First-principles data

Co₄Ga₅Mn in No. 123 | r2SCAN | bulk modulus B: 153 GPa
Mn₃O₁₆Sn₂Ti₃ in No. 8 | r2SCAN+U | bulk modulus B: 138 GPa
AsCa₃Cl₃ in No. 221 | r2SCAN | bulk modulus B: 41 GPa
Ba3ZnNb2O9 in P-3m1 | r2SCAN | bulk modulus B: 148 GPa
BaMgSnSb2 in Cmc21 | r2SCAN+rVV10 | bulk modulus B: 34 GPa
Li17Mg5Pd7Ge7Te4 in R3m | r2SCAN+rVV10 | bulk modulus B: 55 GPa
HgSe in Pmmn | PBEsol | bulk modulus B: 31 GPa [experiment: HgSe (F-43m): bulk modulus = 50 GPa]
KSn4Se8 in R-3m | r2SCAN+rVV10 | bulk modulus B: 20 GPa
LiNbO3 in P4mm | r2SCAN | bulk modulus B: 112 GPa [experiment: LiNbO3 (R3c): bulk modulus = 112 GPa]
Cu3S2Se in R3m | PET-OMat-S (machine-learned potential) | bulk modulus B: 78 GPa
Al₄Sr₃Zn₄ in No. 217 | r2SCAN | bulk modulus B: 50 GPa
Hf2ReB2 in P4/mbm | r2SCAN | bulk modulus B: 242 GPa